formula & space group & system & method & remark & result & observed \\
\hline
LiBaLaTeO$_6$ & F$\bar{4}$3m & - & r2SCAN shifted to the HSE06 gap & - & static index of refraction (electronic only) 1.95; high-frequency dielectric constant 3.82; refractive index at a wavelength of 589 nm 1.98; reciprocal dispersive power 45; energy at which direct absorption first reaches 1 per micrometre 5.47 eV; computed absorption onset energy minus bandgap 0.13 eV & - \\
Ce3Al2I2 & C2/m & (20-1) surface, ending in I over Ce & r2SCAN+rVV10 & - & displacement of surface iodine atoms away from the middle of the slab 0.09 Å & - \\
Tl2CdSnSe4 & I-42m & - & r2SCAN+rVV10 & - & ΔE$_f$ -0.56 eV atom⁻¹ & - \\
potassium sodium fluoride (KNa$_4$F$_5$) & R$\bar{3}$m & - & PET-MAD-S 1.6 (machine-learned potential) & - & frequency of the lowest Γ-point optical mode (negative values denote imaginary frequencies) 81.51 cm-1 & - \\
Mn$_2$Al$_3$Si$_3$O$_{11}$(OH)$_3$ & P2$_1$/m & - & B3LYP & - & volume per atom 9.3 Å^3/atom & volume = 9.33 Å³/atom (diffraction) \\
tetragonal AgYTe$_2$ (100)/cubic Si (100) interface & - & - & r2SCAN+rVV10 & - & shortest film–substrate distance 2.47 Å; interface dipole 0.467 eV & - \\
amorphous Fe70Co18B12 & - & - & DFT-r2SCAN & a learned potential made the glass & mass density 7.68 g/cm³ & - \\
cesium chromium fluoride (Cs$_3$CrF$_7$) & Pbam & - & r2SCAN+U & - & magnetic polarization J 0.11 T & - \\